First-principles data

At the DFT-PBEsol level, a neutral oxygen interstitial in magnesium antimonate [P42/mnm] (36 atoms per supercell) shows a calculated width of the largest electronic gap close to EF of 1.370 eV and a calculated energy gap between occupied and unoccupied states of 1.370 eV. In experiments on undoped MgSb2O6 (P42/mnm), the band gap is 4.05 eV (powder, UV-vis diffuse reflectance).
According to HSE06@PBE, a tellurium atom occupying a sulfur lattice site in B1 lead sulfide (substituted fraction x = 1/16) has a calculated width of the largest electronic gap close to EF of 0.780 eV and a calculated energy gap between occupied and unoccupied states of 0.780 eV. As measured, undoped PbS (cubic, Fm-3m) has a band gap of 0.41 eV (298 K).
At the r2SCAN+rVV10 level, ordered PbSe0.5Te0.5 [P-1] shows a calculated width of the largest electronic gap close to EF of 0.831 eV and a calculated energy gap between occupied and unoccupied states of 0.831 eV. Experimentally, PbSe0.5Te0.5 (alloy, Fm-3m) has a band gap of 0.3 eV (300 K, optical gap).
At the AM05 level, a silicon atom occupying a nitrogen lattice site in Li5NCl2 [R-3m] (substituted fraction x = 1/4) (remark: doubtful: the moment doesn't fit the electron count, so bands are partly filled on this k-mesh) shows a calculated width of the largest electronic gap close to EF of 0.639 eV and a calculated energy gap between occupied and unoccupied states of 0.000 eV.
According to WC, a neutral Ga vacancy (site 1 of 2) in InGa2AlO6 [R3] (40-atom cell) has a calculated width of the largest electronic gap close to EF of 2.551 eV and a calculated energy gap between occupied and unoccupied states of 0.000 eV.
At the revTPSS level, TaNbO5 [Pmc21] shows a calculated width of the largest electronic gap close to EF of 2.811 eV and a calculated energy gap between occupied and unoccupied states of 2.811 eV.
According to r2SCAN+D3(BJ)-ATM, a neutral oxygen vacancy defect (next to 3 Sc and 1 Zn) in AlZnScO4 [R3m] (28-atom supercell, -3% in-plane biaxial strain, (0001)-oriented in the ordered crystal's frame) has a calculated width of the largest electronic gap close to EF of 2.453 eV and a calculated energy gap between occupied and unoccupied states of 2.453 eV.
According to revPBE, Ti5SiN8 [I-4] has a calculated width of the largest electronic gap close to EF of 1.102 eV and a calculated energy gap between occupied and unoccupied states of 1.102 eV.
According to DFT-PBEsol, a neutral fluorine interstitial in cubic cadmium fluoride (24 atoms per supercell) has a calculated width of the largest electronic gap close to EF of 2.634 eV and a calculated energy gap between occupied and unoccupied states of 0.000 eV. In experiments on undoped CdF2 (Fm-3m), the band gap is 8.0 eV (approximate).
At the hybrid DFT (HSE06) level, a neutral arsenic vacancy defect (site 4 of 4) in ordered Ga0.75Al0.25As [P3m1] (32 atoms per supercell) shows a calculated width of the largest electronic gap close to EF of 0.292 eV and a calculated energy gap between occupied and unoccupied states of 0.000 eV. Experiment gives Ga0.75Al0.25As (alloy, F-43m) a band gap of 1.81 eV (film, 300 K, direct, reflectivity).
According to DFT (LDA), an indium atom occupying a zinc lattice site in ZnN2H4Se [P21] (substituted fraction x = 1/4) has a calculated width of the largest electronic gap close to EF of 1.446 eV and a calculated energy gap between occupied and unoccupied states of 0.000 eV.
At the DFT-PBEsol level, KB3H3 [Fm-3m] shows a calculated width of the largest electronic gap close to EF of 4.881 eV and a calculated energy gap between occupied and unoccupied states of 4.881 eV.